Task: estimate the HSE06 result for CdTeO$_4$ (P2/c).
Answer: calculated smallest valence-to-conduction band separation at the same k-point 2.86 eV, calculated density 6.58 g/cc and energy relative to competing phases 21 meV/atom

Task: estimate the PBEsol result for NbAs (I41md) (at 2.5 GPa).
Answer: mean atomic volume 16.9 Å^3/atom
In the lab, NbAs (I41md) at ambient pressure shows a volume of 17.39 Å³/atom (diffraction).

Task: estimate the HSE06 result for CdSbAsO$_6$ (P312).
Answer: calculated smallest valence-to-conduction band separation at the same k-point 4.18 eV, calculated density 6.24 g/cc and energy relative to competing phases 18 meV/atom

Q: What does PBE+U give for CaMgCr$_4$O$_8$ (Pmmn)?
A: The highest spin magnetic moment among all atomic sites is 2.920 μ_B.

Q: What does r2SCAN give for beta-brass (CuZn) (Pm-3m)?
A: The mean atomic volume is 12.6 Å^3/atom.
Experimentally, it has a volume of 12.77 Å³/atom (diffraction).

Task: estimate the r²SCAN+rVV10 result for Ba$_5$W$_2$O$_{11}$ (C2/m).
Answer: ΔH$_f$ -2.99 eV per atom

Task: estimate the LDA result for NaLi2As (Fm-3m).
Answer: ΔH$_f$ -0.64 eV per atom

Q: What does PET-OMAD-S (machine-learned potential) give for L12 Pt$_3$Sn (Pm-3m) (at 12 GPa)?
A: The Hill-averaged shear modulus G$_H$ is 82.67 GPa, the Hill Young's modulus E$_H$ is 225.6 GPa, the elastic stiffness coefficient c$_{11}$ is 357.4 GPa, the elastic stiffness coefficient c$_{12}$ is 236.6 GPa, the elastic stiffness coefficient c$_{44}$ is 102.0 GPa and the VRH Poisson's ratio is 0.364.